| Formula | Space group | Functional | Remark | Computed bandgap energy [eV] | measured |
|---|---|---|---|---|---|
| Mg4RhAu | Cmmm | PBEsol+DMFT | - | 0.00 | - |
| AgIn2AsSe2 | I-4m2 | r2SCAN | doubtful: the gap is so narrow that the bands may be crossed or inverted | 0.06 | - |
| ordered Sr₀.₈Ba₀.₂S | #139 | DD-PBE0 | - | 3.72 | - |
| C22H4F8O2 | P-1 | HSE06 | - | 2.54 | - |
| Ni₃Mn₂Sb(PO₄)₆ | #1 | HSE06 | - | 0.67 | - |
| Zr₂VS₄Te₂ | #8 | HSE03 | - | 0.00 | - |
| ordered In₀.₇₅Ga₀.₂₅P | #121 | r2SCAN | - | 1.26 | In0.75Ga0.25P (P63mc): band gap 1.6 eV (nanostructure, 10 K, photoluminescence assigned to band-to-band emission) |
| thallium scandium indium sulfide (Tl₂ScInS₄) | #164 | G0W0 with spin-orbit coupling | - | 1.25 | - |